{"compound": "AgLa2LiO2S2", "space_group": "P-4m2, #115", "method": "r2SCAN", "E_hull [meV atom⁻¹]": 1, "atomisation energy per atom [eV/atom]": 5.46, "mass density [g/cc]": 5.55}
{"compound": "hexagonal WC", "space_group": "P-6m2", "system": "+1.6% uniaxial strain along [0001]", "method": "optPBE-vdW", "wavenumber of the lowest-lying optical phonon at the Brillouin zone centre (negative if imaginary) [1/cm]": 523.9}
{"compound": "BaMnCr2O8", "space_group": "P-3m1", "method": "HSE06", "calculated bandgap [eV]": 2.73}
{"compound": "C4Nb3Ti (010)", "space_group": "Cmmm, #65", "method": "LDA", "surface energy γ [J/m^2]": 1.85}
{"compound": "B2S4Sr", "space_group": "P21/c, #14", "method": "r2SCAN", "dE_g/dP [meV/GPa]": -31.0, "calculated derivative of the band gap with respect to ln V [eV]": 1.51, "calculated volume deformation potential of the minimum direct band gap [eV]": 1.51, "inverse volume compressibility [GPa]": 48.5}
{"compound": "RbInF4·2H2O", "space_group": "C2/c, #15", "method": "r2SCAN", "shear modulus [GPa]": 9.7, "elastic modulus (E) [GPa]": 25.7, "ν": 0.32, "mass density [g/cc]": 3.46, "inverse volume compressibility [GPa]": 21.8, "universal anisotropy index A^U": 1.1}
{"compound": "amorphous Si42.86N57.14", "system": "I_N", "method": "HSE06", "remark": "this method missed its lab check in oxides; a learned potential made the glass; only 3 of 6 sites gave a value", "spread (1σ) across sites of the vertical defect level above E_v for charge +2 to +1 [eV]": 0.22, "spread (1σ) across sites of the vertical defect level above E_v for charge -1 to 0 [eV]": 0.42}
{"compound": "IrSnTe", "space_group": "P21/c, #14", "method": "PBEsol", "calculated bandgap [eV]": 0.16}
{"compound": "Au2AgGa", "space_group": "P21/c", "method": "r2SCAN", "mean Bader charge on gold atoms [e]": -0.41, "mean Bader charge on silver atoms [e]": 0.18, "mean Bader charge on gallium atoms [e]": 0.64}
{"compound": "O4Sn2Ti", "space_group": "P42/mbc, #135", "system": "N_O, site 8h at 0.1 0.62 0", "method": "r2SCAN with HSE06 band edges", "remark": "further charges may be stable", "transition level ε(0/-) measured from the VBM [eV]": 0.30, "transition level ε(0/-) measured down from the CBM [eV]": 1.66}
{"compound": "LaSn3(111) deposited on rhombohedral InSe(0001)", "method": "r2SCAN+rVV10", "minimum distance across the interface d_min [angstrom]": 3.22, "interfacial dipole energy [eV]": -0.54}
{"compound": "ordered WAl0.5In0.5O4", "space_group": "Cm, #8", "method": "TM", "mean atomic volume [Å³ per atom]": 11.0}
{"compound": "CuGa2Ni9", "space_group": "P4/mmm, #123", "method": "r2SCAN", "E_form [eV/atom]": -0.16}
{"compound": "Y4ScSe7", "space_group": "Cm", "method": "r2SCAN+rVV10", "partial DOS of Y 4d states at E_F per eV and Y atom": 0.24, "partial DOS of Sc 3d states at E_F per eV and Sc atom": 0.49, "partial DOS of Se 4p states at E_F per eV and Se atom": 0.023}
{"compound": "AlSb", "space_group": "Cmcm, #63", "method": "SG4", "mean atomic volume [Å³ per atom]": 22.4, "experimental value": "AlSb (F-43m): volume = 28.86 Å³/atom (diffraction)"}
{"compound": "ScAsO4", "space_group": "Cmcm", "method": "r2SCAN", "E_hull [meV atom⁻¹]": 38, "atomisation energy per atom [eV/atom]": 5.48, "mass density [g/cc]": 3.99}